In experiments on BaS3 (P-421m), the band gap is 2.6 eV (film, 295 K, optical transmission).
Q: What does DFT (r2SCAN) give for BaS3 (P-421m)?
A: The r2SCAN-calculated gap in the absence of spin-orbit effects is 1.78 eV.

Q: What does DFT (r2SCAN) give for In2Mo2O7(SeO3)2·H2O (C2/c, No. 15)?
A: The r2SCAN-calculated gap in the absence of spin-orbit effects is 3.52 eV.

Q: What does DFT (r2SCAN) give for C14H8N6O2 (P21/c)?
A: The r2SCAN-calculated gap in the absence of spin-orbit effects is 1.83 eV.

Q: What does DFT (r2SCAN) give for Tl2PbCeS4 (P2/m)?
A: The r2SCAN-calculated gap in the absence of spin-orbit effects is 0.25 eV.

Task: estimate the DFT (r2SCAN) result for Rb2SnS3 (C2/m, No. 12).
Answer: r2SCAN-calculated gap in the absence of spin-orbit effects 2.84 eV

Task: estimate the DFT (r2SCAN) result for chalcopyrite zinc tin nitride.
Answer: r2SCAN-calculated gap in the absence of spin-orbit effects 0.39 eV

Task: estimate the DFT (r2SCAN) result for C18H13FO2 (P2_1, No. 4).
Answer: r2SCAN-calculated gap in the absence of spin-orbit effects 2.08 eV

Task: estimate the DFT (r2SCAN) result for CaMgGeCl6 (P4_2nm, No. 102).
Answer: r2SCAN-calculated gap in the absence of spin-orbit effects 4.12 eV